{"compound": "UO₂(H₂AsO₄)₂·H₂O", "space_group": "C2/c", "system": "electron carriers", "method": "r2SCAN+SOC", "remark": "The electrons are so heavy that they may hop rather than move in bands, which the calculation assumes", "Seebeck coefficient at room temperature and a carrier concentration of 1e+18 cm⁻³ [uV/K]": -791, "Seebeck coefficient at room temperature and a carrier concentration of 1e+19 cm⁻³ [uV/K]": -593, "Seebeck coefficient at room temperature and a carrier concentration of 1e+20 cm⁻³ [uV/K]": -394, "Seebeck coefficient at room temperature and a carrier concentration of 1e+21 cm⁻³ [uV/K]": -188}
{"compound": "TaW3Ru2", "space_group": "Cmmm", "method": "PBEsol+DMFT", "largest long-lived d-shell local moment in the paramagnetic state [μB]": 0.213, "largest instantaneous d-shell magnetic moment [μB]": 1.559, "quasiparticle mass renormalization": 1.155}
{"compound": "polar orthorhombic hafnium oxide", "space_group": "Pca2₁", "system": "scandium–titanium complex (ScHf–TiHf)", "method": "hybrid DFT (HSE06)", "total spin moment for q = 0 [μB]": 1, "total spin moment for q = -1 [μB]": 0, "total spin moment for q = -2 [μB]": 1, "total spin moment for q = -3 [μB]": 2}
{"compound": "AlIr₆Sc₅", "space_group": "Immm", "method": "DFT (r2SCAN)", "remark": "metallic, and in good metals electrons carry most of the heat", "bulk/shear modulus ratio": 2.06, "speed of longitudinal sound waves [km s⁻¹]": 5.08, "transverse elastic wave velocity v_t [km s⁻¹]": 2.76, "v_m [km s⁻¹]": 3.08, "Debye characteristic temperature [K]": 364, "minimum lattice thermal conductivity [W m-1 K-1]": 0.93}
{"compound": "Ga₂In₂AsSbP₂", "space_group": "Pm", "system": "at a pressure of 1 GPa", "method": "DFT (r2SCAN)", "remark": "without LO-TO splitting", "highest optical phonon frequency at Γ [cm⁻¹]": 362}
{"compound": "perovskite barium stannate", "method": "MACE-MPA-0 (machine-learned potential)", "cell volume per atom [Å³/atom]": 14.6, "measured": "volume 13.87 Å³/atom (diffraction)"}
{"compound": "GaP(110)/BAs(110) heterointerface", "method": "r2SCAN+rVV10 with HSE06 band edges", "valence band offset (film relative to the substrate) [eV]": -0.74, "conduction band offset (film relative to the substrate) [eV]": -0.28}
{"compound": "PtOsRe₈", "space_group": "P3̄m1", "method": "DFT (r2SCAN)", "cell volume per atom [Å³/atom]": 14.6}
{"compound": "Mo(110)/YF₃(001) (β-YF3 type)", "method": "r2SCAN+rVV10", "remark": "this method failed a lab check: a work of adhesion's change between two substrates", "ideal work of separation [J/m2]": 0.92, "min(W_sep, 2γ_metal) [J/m2]": 0.92, "contact angle [degrees]": 137}
{"compound": "YCa₂Se₃", "space_group": "P3̄m1", "method": "r2SCAN+rVV10", "worst-axis ρ_0λ [×10⁻¹⁶ Ω m²]": 125}
{"compound": "PaLaSr₂As₄", "space_group": "P2/m", "method": "r2SCAN+rVV10", "E(VB) − E(VB−1) [eV]": 0.20}
{"compound": "Sc₂AsS", "space_group": "R3̄m", "method": "DFT-LDA", "cell volume per atom [Å³/atom]": 17.9}
{"compound": "C6H7IN2S", "space_group": "P-1", "method": "r2SCAN+rVV10", "hole effective mass along the a axis [m_e]": 0.49}
{"compound": "(H₃O)NO₃·2H₂O", "space_group": "P2₁2₁2₁", "method": "r2SCAN+rVV10", "electron effective mass for density of states calculations [m_e]": 11, "CB effective density of states at room temperature [per cm³]": 8.6e+20, "splitting between the lowest and second-lowest conduction bands [eV]": 0.00, "density of states effective mass of holes [m_e]": 29, "N_V (300 K) [per cm³]": 3.9e+21, "E(VB) − E(VB−1) [eV]": 0.00}
{"compound": "Sr2AgBiO6", "space_group": "P21/c", "method": "DFT (r2SCAN)", "maximum phonon frequency [cm⁻¹]": 669, "ω_LO,max at Γ [cm⁻¹]": 658, "average phonon frequency [cm⁻¹]": 292, "T_D derived from the average phonon frequency [K]": 561, "widest gap in the phonon density of states [cm⁻¹]": 43, "energy of zero-point lattice vibrations [meV per atom]": 54.4}
{"compound": "Cu₂O (cuprous oxide)", "space_group": "Fd3̄m", "method": "DFT (r2SCAN)", "cell volume per atom [Å³/atom]": 24.5, "measured": "Cu2O (Pn-3m): volume 12.97 Å³/atom (diffraction)"}
{"compound": "Y₈C₃O", "space_group": "R3̄m", "method": "DFT (r2SCAN)", "bulk resistivity at room temperature [μΩ·cm]": 46.0}
{"compound": "Gd₃SbO₃", "space_group": "C2/m", "system": "at a temperature of 300 K", "method": "DFT (r2SCAN)", "50% thermal conductivity accumulation frequency [cm⁻¹]": 48, "90% thermal conductivity accumulation frequency [cm⁻¹]": 134}
{"compound": "AlVMoO7", "space_group": "Pnma", "system": "at 300 K", "method": "DFT (r2SCAN)", "percentage ratio of third-order to harmonic forces under classical thermal sampling": 14, "four-phonon percentage of the total scattering rate of heat-carrying phonons": 24, "percentage of κ_lat carried by phonon coherences": 22}
{"compound": "InTl₂P₂S₇", "space_group": "C2/m", "method": "r2SCAN+rVV10", "electric field gradient (EFG) V_zz at thallium nuclei [×10²¹ V/m²]": 3.93, "EFG asymmetry parameter η at the Tl site": 0.56, "electric field gradient (EFG) V_zz at indium nuclei [×10²¹ V/m²]": -7.87, "EFG asymmetry parameter η at the In site": 0.24, "In quadrupolar coupling constant C_Q (absolute value) [MHz]": 147, "max. NQR freq. (In) [MHz]": 24.4}
{"compound": "CuInS₂ (copper indium sulfide)", "space_group": "P1", "method": "MACE-MPA-0 (machine-learned potential)", "ΔE_f [eV atom⁻¹]": -0.46, "measured": "CuInS2 (I-42d): formation enthalpy -0.574 eV per atom (from 902 to 1,110 K, by Knudsen-cell mass spectrometry)"}
{"compound": "Bi₂AgPd₂", "space_group": "Immm", "method": "DFT (r2SCAN)", "electric field gradient (EFG) V_zz at palladium nuclei [×10²¹ V/m²]": -4.91, "EFG asymmetry parameter η at the Pd site": 0.30, "Pd quadrupolar coupling constant C_Q (absolute value) [MHz]": 78.3, "max. NQR freq. (Pd) [MHz]": 23.1, "electric field gradient (EFG) V_zz at silver nuclei [×10²¹ V/m²]": 7.68, "EFG asymmetry parameter η at the Ag site": 0.76}
{"compound": "c-Zr3N4", "space_group": "I-43d", "system": "holes", "method": "HSE06+SOC", "(PF/τ)_max (300 K) [×10¹⁰ W/(m K² s)]": 9.8, "(PF/τ)_max (600 K) [×10¹⁰ W/(m K² s)]": 30, "(PF/τ)_max (900 K) [×10¹⁰ W/(m K² s)]": 54}
{"compound": "Co₂CrTi₃", "space_group": "P4/mmm", "method": "DFT (r2SCAN)", "Co quadrupolar coupling constant C_Q (absolute value) [MHz]": 16.0, "max. NQR freq. (Co) [MHz]": 3.44}